First-principles data

| crystal | space group | method | volume [Å³/atom] | experiment |
|---|---|---|---|---|
| EuIr2Si2 | I4/mmm | optB86b-vdW | 17.0 | volume = 16.78 Å³/atom (diffraction) |